{"compound": "ThCo2Si2", "space_group": "I4/mmm, no. 139", "method": "r²SCAN", "magnetization M [μ_B/atom]": 0.29}
{"compound": "α-germanium selenide", "method": "HSE06+D3", "calculated E_gap [eV]": 1.38, "expt.": "band gap = 1.14 eV (orthorhombic, single crystal)"}
{"compound": "cobaltite (cobalt sulfarsenide)", "method": "r²SCAN", "main Raman peak position [cm^-1]": 259, "Raman peak area percent (strongest line)": 15, "differential Raman cross section per unit volume of the strongest line [×10⁻⁹ per cm per sr]": 2800, "Raman efficiency summed over all modes [×10⁻⁹ per cm per sr]": 19000, "isotropic average of the electronic dielectric tensor": 18.54}
{"compound": "ordered In0.2Ga0.8As0.4P0.6", "space_group": "R3m, no. 160", "method": "r²SCAN", "E_form [eV atom⁻¹]": -0.45}
{"compound": "Bi2O2(SO4)", "space_group": "C2/c", "system": "(110) surface, ending in O (out of 5 O) over O (out of OS), S (out of OS), 4 O (out of 5 O) and Bi, from the bulk band edges", "method": "HSE06", "VBM depth below vacuum [eV]": 8.29}
{"compound": "Nb3In0.75Bi0.25", "space_group": "Pm-3n, no. 223", "system": "random alloy", "method": "r²SCAN", "average volume per atom [Å³ per atom]": 18.9}
{"compound": "Ca2Ni2Ga", "space_group": "Immm", "method": "r²SCAN", "number of electrons in occupied 3d states per Ni atom": 9.0, "occupied Ni 3d band center relative to the Fermi level [eV]": -1.59, "number of electrons in occupied 4s states per Ga atom": 1.5, "occupied Ga 4s band center relative to the Fermi level [eV]": -6.60, "number of electrons in occupied 4p states per Ga atom": 3.0, "occupied Ga 4p band center relative to the Fermi level [eV]": -2.55}
{"compound": "AgZnNi2F8", "space_group": "C2/m", "method": "r2SCAN+U", "T_ord (mean field) [K]": 72, "Curie–Weiss temperature [K]": -76, "magnon bandwidth W [meV]": 66, "maximum magnon velocity [km/s]": 1.8}
{"compound": "CsPbInSe3", "space_group": "Cmcm", "method": "r2SCAN+rVV10", "electric field gradient (EFG) Vzz at cesium nuclei [×10²¹ V/m²]": 3.18, "EFG asymmetry (Cs)": 0.19, "absolute value of the nuclear quadrupole coupling constant of cesium [MHz]": 0.264, "highest nuclear quadrupole resonance frequency of cesium [MHz]": 0.056, "electric field gradient (EFG) Vzz at lead nuclei [×10²¹ V/m²]": 13.1, "EFG asymmetry (Pb)": 0.14}
{"compound": "hcp indium", "method": "LDA", "average DOS within approximately ±0.4 eV of the Fermi level [states/eV per atom]": 0.456}
{"compound": "GaO", "space_group": "P41212", "system": "Cl on O's site", "method": "HSE06", "ε(+/-) − Ev [eV]": 3.24, "Ec − ε(+/-) [eV]": 1.62}
{"compound": "MgCu2SiS4", "space_group": "I-42m, no. 121", "method": "PBEsol", "hole conductivity effective mass (directional harmonic mean) [m₀]": 0.622, "GH [GPa]": 29.99, "VRH-averaged elastic modulus E [GPa]": 80.40, "c11 [GPa]": 113.7, "c12 [GPa]": 76.60}
{"compound": "C11H14N4O2", "space_group": "P1", "method": "r2SCAN+rVV10", "E_form [eV atom⁻¹]": -0.14}
{"compound": "Sr6Sn2NF", "space_group": "Fm-3m, no. 225", "method": "r2SCAN+rVV10", "energy separation ΔE to the next valence band [eV]": 0.00}
{"compound": "SnS (tin monosulfide)", "space_group": "P212121, no. 19", "system": "calculated at 300 K", "method": "r2SCAN+rVV10", "frequency below which phonons contribute 50% of κL in 100 nm grains [cm^-1]": 33, "frequency below which phonons contribute 90% of κL in 100 nm grains [cm^-1]": 101}
{"compound": "ordered Hf0.5Zr0.5Pd2Ga", "space_group": "P-6m2, no. 187", "method": "r²SCAN", "Hf-5d N(EF) per eV per Hf atom": 0.90, "Zr-4d N(EF) per eV per Zr atom": 1.07, "Pd-4d N(EF) per eV per Pd atom": 0.17, "Ga-4s N(EF) per eV per Ga atom": 0.027, "Ga-4p N(EF) per eV per Ga atom": 0.68}
{"compound": "Y2ZnSb", "space_group": "Amm2, no. 38", "method": "r2SCAN+rVV10", "bare conduction-electron plasma energy Ep [eV]": 3.11, "smallest eigenvalue of the unscreened plasma frequency tensor [eV]": 2.23, "lowest plasmon energy ħω_pl [eV]": 13.67, "solar absorptance αs (opaque) [%]": 56, "luminous transmittance T_lum for a 10 nm thin film [%]": 40, "width of the hyperbolic frequency range [eV]": 0.00}
{"compound": "BaZnSn", "space_group": "Cmcm, no. 63", "method": "HSE06", "calculated E_gap [eV]": 0.00}
{"compound": "trirutile MgSb2O6(001)/fluorite ThO2(111)", "method": "r2SCAN+rVV10 with HSE06 band edges", "valence band offset (MgSb2O6 relative to ThO2) [eV]": -0.41, "conduction band offset (MgSb2O6 relative to ThO2) [eV]": -3.17}
{"compound": "La3MnAlS7", "space_group": "P63, no. 173", "system": "calculated at 600 K", "method": "r²SCAN", "phononic part of the thermal conductivity [W/(m·K)]": 1.0, "isotopically pure κph [W/(m·K)]": 1.0, "lattice thermal conductivity including grain-boundary scattering (100 nm grains) [W/(m·K)]": 0.85, "lattice thermal diffusivity [mm²/s]": 0.58, "constant-volume heat capacity [MJ/(m³ K)]": 1.76, "heat-capacity-weighted mean anharmonic linewidth relative to frequency (%)": 5.4}
{"compound": "Sr3TaAs3O", "space_group": "Pnma, no. 62", "method": "r2SCAN+rVV10", "average Bader volume per Sr atom [Å3]": 20.1, "average Bader volume per Ta atom [Å3]": 17.1, "average Bader volume per As atom [Å3]": 42.0, "average Bader volume per O atom [Å3]": 17.3}
{"compound": "FeTa2S6", "space_group": "C2/m", "method": "r2SCAN+rVV10", "electric field gradient (EFG) Vzz at iron nuclei [×10²¹ V/m²]": 1.69, "EFG asymmetry (Fe)": 0.97, "electric field gradient (EFG) Vzz at tantalum nuclei [×10²¹ V/m²]": -7.82, "EFG asymmetry (Ta)": 0.64, "absolute value of the nuclear quadrupole coupling constant of tantalum [MHz]": 599, "highest nuclear quadrupole resonance frequency of tantalum [MHz]": 123}
{"compound": "ZnGe0.625Si0.375P2", "space_group": "I-42d", "system": "random alloy", "method": "r²SCAN", "average nearest-neighbor distance d(Ge–P) [Å]": 2.33, "average nearest-neighbor distance d(Si–P) [Å]": 2.26}
{"compound": "Pd5Ni4", "space_group": "I4/mmm, no. 139", "method": "PBEsol", "average DOS within approximately ±0.2 eV of the Fermi level [states/eV per atom]": 1.612, "spin polarization P close to the Fermi level [%]": -75.29, "maximum atom-resolved spin moment [Bohr magnetons]": 0.797}